Calculated properties

At the r²SCAN level, tetragonal MgBa$_{2}$ (P4/mmm, #123) shows a nearest-neighbour Ba–Mg distance of 3.79 Å and a shortest Ba–Ba distance of 4.36 Å.

At the r²SCAN level, monoclinic Rh$_{2}$Ca$_{3}$As$_{4}$ (C2/m, #12) shows a bare conduction-electron plasma energy E$_{p}$ of 2.51 eV, a smallest principal Drude plasma energy ħω_p of 0.93 eV, a lowest-energy plasmon of 15.96 eV, a −Re(ε)/Im(ε) at a wavelength of 633 nm of 0.05, a solar-weighted absorptance of an optically thick sample of 50 % and a luminous transmittance of a 10 nm thick film of 35 %.

According to r²SCAN, tetragonal zinc diarsenide (ZnAs$_{2}$) (I4$_{1}$22, #98) has a lowest Γ-point phonon frequency excluding acoustic modes (imaginary reported as negative) of 74.04 cm-1, an average κ$_{L}$ at 300 K of 4.496 W m⁻¹ K⁻¹, a lattice thermal conductivity perpendicular to the c axis at 300 K of 3.653 W m⁻¹ K⁻¹, a c-axis lattice thermal conductivity at 300 K of 6.182 W m⁻¹ K⁻¹ and a mean phonon thermal conductivity κ$_{ph}$ at 300 K, excluding phonon-isotope scattering of 4.538 W m⁻¹ K⁻¹.

According to HSE06, rhombohedral Na$_{8}$Si$_{7}$O$_{18}$ (R$\bar{3}$m, #166) has a calculated band gap of 6.50 eV.

At the r2SCAN+rVV10 level, R-3m BaGeF6(11-20) on F-43m AlAs(110) shows an interface separation energy of 0.21 J m-2, a shortest film–substrate distance of 1.91 Å and a potential step due to the interface dipole of -0.87 eV.

At the r2SCAN+U+rVV10 level, hexagonal TiH$_{2}$I$_{3}$ (P6$_{3}$/mmc, #194) shows an electron effective mass for density of states calculations of 7.9 m0, an effective DOS N$_{c}$ (T = 300 K) of 5.6e+20 cm⁻³, a CB1–CB2 separation within the CBM spin channel of 0.00 eV, an effective mass of holes of 3.1 m0, a DOS effective mass m*$_{DOS}$ (holes) of 4.7 m0 and an effective density of states at the valence band edge at 300 K of 2.5e+20 cm⁻³.

At the r²SCAN level, orthorhombic In$_{5}$CuIrLa (Imm2, #44) shows an Im ε$_{inter}$ at ħω = 0.5 eV of 46, an Im ε$_{inter}$ at ħω = 0.75 eV of 40, an Im ε$_{inter}$ at ħω = 1 eV of 45, an Im ε$_{inter}$ at ħω = 1.25 eV of 38, an Im ε$_{inter}$ at ħω = 1.5 eV of 30 and an Im ε$_{inter}$ at ħω = 2 eV of 23.

At the r²SCAN level, cubic WSrBa$_{2}$O$_{6}$ (Pn$\bar{3}$, #201) shows an average volume per atom of 15.9 Å3/atom.

According to r²SCAN, hexagonal Sn$_{2}$In$_{3}$RhLa$_{3}$ (P$\bar{6}$2m, #189) has a nearest-neighbour Rh–In distance of 2.91 Å, a nearest-neighbour La–Rh distance of 3.03 Å and a nearest-neighbour In–Sn distance of 3.08 Å.

According to r2SCAN+rVV10, Cs2CeCl8 (C2/m) has an energy above the convex hull of 45 meV per atom, an E$_{coh}$ per atom of 3.47 eV/atom and a mass per unit volume of 3.02 g/cm³.

At the r2SCAN with HSE06 band edges level, a Si antisite on the Mg site (Si$_\text{Mg}$) in monoclinic calcium magnesium metasilicate (CaMgSi$_{2}$O$_{6}$) (C2/c, #15) (remark: further charges may be stable) shows a ZPL for capture of a valence-band hole (initial charge state +1) of 4.67 eV, a reorganization energy for hole capture by the q = +1 defect of 2.53 eV, an average vibrational quantum for hole capture by a center of charge +1 of 65 meV, a S (Huang–Rhys, lower bound) for h⁺ capture at q = +1 of 39.0, a classical barrier ΔE$_{b}$ for non-radiative hole capture in the +1 charge state of 0.45 eV and a luminescence band maximum for radiative capture of a hole by the defect with charge +1 of 2.13 eV.

According to r2SCAN+SOC, orthorhombic Pb$_{2}$SnTeO$_{4}$Br$_{2}$ (Amm2, #38) (+2.4% biaxial strain in the (100) plane, other dimensions held) has a harmonic average of the effective mass of holes over crystal directions of 1.325 m0, a strain energy of 7.056 meV per atom and an average in-plane stress (σ$_{xx}$ + σ$_{yy}$)/2 (tensile > 0) of 2.149 GPa.

At the r2SCAN + SOC level, holes in orthorhombic VCu$_{3}$Te$_{2}$S$_{2}$ (Cmm2, #35) (remark: The undoped crystal's own electrons and holes change the coefficient by 10 μV/K or more up to 10¹⁸ per cm³ at 600 K and up to 10¹⁹ at 900 K, and the second set's often at heavier doping and lower temperature too. Those values hang on the gap, and on giving electrons and holes the same relaxation time. r2SCAN usually makes a gap too narrow) shows a max. power factor/τ (T = 300 K) of 6.0 ×10¹⁰ W/(m K² s), a max. power factor/τ (T = 600 K) of 20 ×10¹⁰ W/(m K² s) and a max. power factor/τ (T = 900 K) of 36 ×10¹⁰ W/(m K² s).

At the r2SCAN+rVV10 level, orthorhombic Fr$_{8}$Sb$_{2}$Te (Immm, #71) shows a Sb 5s electron count per atom (filled states) of 1.8, a barycentre of the filled part of the Sb 5s band referenced to the valence band edge E$_{v}$ of -7.11 eV, a Sb 5p electron count per atom (filled states) of 4.7, a barycentre of the filled part of the Sb 5p band referenced to the valence band edge E$_{v}$ of -0.37 eV, a Te 5s electron count per atom (filled states) of 1.9 and a barycentre of the filled part of the Te 5s band referenced to the valence band edge E$_{v}$ of -10.45 eV.

At the r2SCAN with HSE06 band edges level, N on O's site in SrZn2O3 (Immm) (site 4j at 0.5 0 0.2, in the growth that favours it most) shows an E$_{form}$ at the VBM (q = +2) of 1.94 eV, an E$_{form}$ at the VBM (q = +1) of 1.76 eV, an E$_{form}$ at the VBM (q = 0) of 2.41 eV and an E$_{form}$ at the VBM (q = -1) of 3.68 eV.

According to r²SCAN, the (101) surface plane of tetragonal Nb$_{5}$Se$_{4}$ (I4/m, #87) (12.9 Å film) has a calculated band gap of 0.00 eV. When bulk Nb5Se4 (I4/m) is measured, the band gap is 0 eV (a metal, no gap).

According to r²SCAN, Sr2Ag5Ga3 (P-4m2) has a bare conduction-electron plasma energy E$_{p}$ of 4.38 eV, a smallest principal Drude plasma energy ħω_p of 3.18 eV, a lowest-energy plasmon of 9.25 eV, a −Re(ε)/Im(ε) at a wavelength of 633 nm of 0.57, a solar-weighted absorptance of an optically thick sample of 31 % and a luminous transmittance of a 10 nm thick film of 28 %.

According to WC, YCuP2 (I-4m2) has an average volume per atom of 17.3 Å3/atom. In the lab, YCuP2 (Cmme) shows a volume of 17.13 Å³/atom (diffraction).

According to HSE06, a Te antisite on the Pd site (Te$_\text{Pd}$) in trigonal PdBaTeO$_{6}$ (P312, #149) (remark: further charges may be stable) has a (0/+2) charge transition level above the VBM of 2.24 eV and a (0/+2) charge transition level below the CBM of 1.08 eV.

According to HSE06, triclinic C$_{10}$H$_{22}$O$_{4}$SeSn$_{2}$ (P$\bar{1}$, #2) has a calculated band gap of 4.99 eV.

According to r²SCAN, the (100) surface of Bi2Ge2O7 (Fd-3m) has an E$_{surf}$ of 0.61 J m-2.

At the r2SCAN + SOC level, holes in triclinic ordered Ga$_{1.5}$Al$_{0.5}$O$_{3}$ (P$\bar{1}$, #2) shows a max. power factor/τ (T = 300 K) of 18 ×10¹⁰ W/(m K² s), a max. power factor/τ (T = 600 K) of 26 ×10¹⁰ W/(m K² s) and a max. power factor/τ (T = 900 K) of 28 ×10¹⁰ W/(m K² s).

At the r2SCAN+rVV10 level, amorphous Si$_{0.61}$Mg$_{0.28}$Al$_{0.11}$O$_{1.665}$ (remark: a learned potential made the glass) shows a harmonic specific heat at 500 K of 1.00 J g⁻¹ K⁻¹ and a harmonic specific heat at 600 K of 1.06 J g⁻¹ K⁻¹.

According to r²SCAN, orthorhombic Cu$_{4}$YGe$_{2}$ (Cmmm, #65) (remark: metallic, and in good metals electrons carry most of the heat) has a Pugh's ratio B/G of 2.20, a longitudinal elastic wave velocity (v$_{l}$) of 4.99 km/s, a transverse acoustic velocity of 2.66 km/s, an average elastic wave velocity v$_{m}$ of 2.97 km/s, a θ$_{D}$ of 356 K and a κ$_{ph}$,min of 0.93 W m⁻¹ K⁻¹.

At the HSE06 level, rhombohedral digadolinium carbide (Gd$_{2}$C) (R$\bar{3}$m, #166) shows a net spin moment of 5.13 μ_B/atom. Experiment gives it a saturation moment per atom of 5.2 μB (anti-CdCl2-type layered rhombohedral, single crystal, 2 K, vibrating sample magnetometry).

At the r2SCANh level, mullite-type Fe$_{4}$Bi$_{2}$O$_{9}$ (on the r2SCAN+U structure) shows a calculated band gap of 3.02 eV. Measurements on it find an optical gap of 2.13 eV (mullite-type, powder, direct transition, calcined above 873 K, diffuse reflectance).

According to r2SCAN+rVV10, Cs3Na2I3Br2 (I4/mmm) has a magnitude of C$_{Q}$(Br) of 1.96 MHz and a highest Br NQR frequency of 0.982 MHz.

According to HSE06, tetragonal Bi$_{2}$Ba$_{5}$OS (P4/mmm, #123) has a ΔH$_{f}$ of -1.70 eV/atom.

According to r²SCAN, rhombohedral Al$_{2}$MgGeO$_{6}$ (R$\bar{3}$, #148) has a ΔH$_{f}$ of -2.77 eV/atom.

According to optPBE-vdW, cubic Ni$_{2}$Sc (Fd$\bar{3}$m, #227) has an average volume per atom of 13.8 Å3/atom. In the lab, it shows a volume of 13.84 Å³/atom (diffraction).

According to PBEsol, cubic Nb$_{7}$Ge (Pm$\bar{3}$, #200) has a lowest Γ-point phonon frequency excluding acoustic modes (imaginary reported as negative) of 122.7 cm-1.

At the r²SCAN level, monoclinic AuYO$_{3}$ (P2$_{1}$/m, #11) shows a calculated minimum vertical band gap in the presence of SOC of 1.64 eV.